Simulation summary

HSE06 gives Eu3Ir2H12 (P-3m1) a calculated smallest direct gap of 1.89 eV.

HSE06 gives WTa12O33 (C2) a calculated smallest direct gap of 4.13 eV and a calculated band gap including spin-orbit coupling of 3.72 eV.

HSE06 gives Tl3AgMg2F9 (C2/m) a calculated smallest direct gap of 1.49 eV and a calculated band gap including spin-orbit coupling of 1.48 eV.

HSE06 predicts that ilmenite SnTiO3 has a calculated smallest direct gap of 2.35 eV.

HSE06 gives MgCuLaTe3 (P2_1/m) a calculated smallest direct gap of 1.13 eV, a calculated band gap including spin-orbit coupling of 0.83 eV and a calculated lowest direct energy gap with spin–orbit effects of 1.08 eV.

HSE06 predicts that CuSnB2O6 (P-1) has a calculated smallest direct gap of 4.10 eV and a calculated band gap including spin-orbit coupling of 4.05 eV.

HSE06 predicts that Mo3Nb2O14 (Imm2) has a calculated smallest direct gap of 3.03 eV.

HSE06 gives FePrGe2O7 (P2_1/c) (remark: 4f levels left out) a calculated smallest direct gap of 4.05 eV.

GW (G0W0@HSE06) predicts that InZnGeAs3 (Cm) has a calculated smallest direct gap of 0.42 eV, a spectral weight of the quasiparticle peak at the VBM of 0.75 and a Z(CBM) of 0.76.

HSE06 predicts that MnLiF4 (P2_1/c) has a calculated smallest direct gap of 3.84 eV.

r2SCANh gives Th2NiS4 (P2_1) a calculated smallest direct gap of 1.65 eV, a calculated band gap including spin-orbit coupling of 1.61 eV, a volumetric mass density of 7.19 g/cm^3 and a formation energy ΔE_cp relative to the most competing phases of 84 meV/atom.

HSE06 predicts that Cs2Tm2HfS6 (C2/m) (remark: 4f levels left out) has a calculated smallest direct gap of 3.29 eV, a calculated band gap including spin-orbit coupling of 2.83 eV and a calculated lowest direct energy gap with spin–orbit effects of 3.27 eV.

HSE06 gives SrB2Cl8 (C2/c) a calculated smallest direct gap of 7.06 eV and a calculated band gap including spin-orbit coupling of 7.00 eV.

HSE06 predicts that C2H8N2O3 (Pna21) has a calculated smallest direct gap of 5.68 eV and a calculated band gap including spin-orbit coupling of 5.65 eV.

r2SCANh gives wurtz-stannite GaCd2AgS4 a calculated smallest direct gap of 2.24 eV, a calculated band gap including spin-orbit coupling of 2.23 eV, a volumetric mass density of 4.70 g/cm^3 and a formation energy ΔE_cp relative to the most competing phases of -1 meV/atom. When it is measured, the optical gap is 2.15 eV (orthorhombic, 300 K) and the density is 4.7557 g/cm³ (orthorhombic, X-ray density).

HSE06 gives MnMgN2 (R-3m) a calculated smallest direct gap of 1.98 eV.

HSEsol gives AlAgTeS (Cc) a calculated smallest direct gap of 2.36 eV, a calculated band gap including spin-orbit coupling of 2.30 eV, a volumetric mass density of 4.91 g/cm^3 and a formation energy ΔE_cp relative to the most competing phases of 54 meV/atom.

HSE06+D3 gives wurtz-stannite MgCu2SiS4 a calculated smallest direct gap of 3.25 eV. Experimentally, it has a band gap of 3.2 eV (powder, UV/Vis/NIR diffuse reflectance).

HSE06 predicts that K6AgBr5 (C2/m) has a calculated smallest direct gap of 3.38 eV and a calculated band gap including spin-orbit coupling of 3.31 eV.

HSE06 gives AlAgBaF6 (P312) a calculated smallest direct gap of 5.10 eV, a calculated band gap including spin-orbit coupling of 4.97 eV and a calculated lowest direct energy gap with spin–orbit effects of 4.99 eV.

r2SCAN+U predicts that SnPuAgCl6 (P-31c) has a calculated smallest direct gap of 1.81 eV and a calculated band gap including spin-orbit coupling of 1.81 eV.

HSE06 gives BaSrCo2O6 (P-6m2) a calculated smallest direct gap of 2.67 eV.

HSE06 predicts that Cs3NaCu2Cl6 (P-3m1) has a calculated smallest direct gap of 3.65 eV and a calculated band gap including spin-orbit coupling of 3.58 eV.

HSE06 predicts that VTiCaO5 (C2/c) has a calculated smallest direct gap of 1.85 eV.